rocksalt zirconium(III) nitride (space group Fm-3m), biaxially strained by -1.6% in the (110) plane by LDA → atomic volume 11.4 Å³/atom; vs measured: unstrained ZrN (Fm-3m): volume = 11.99 Å³/atom (diffraction)
C17H12Cl2N2O2Pb (space group P-1) by r2SCAN+rVV10 → atomic volume 11.5 Å³/atom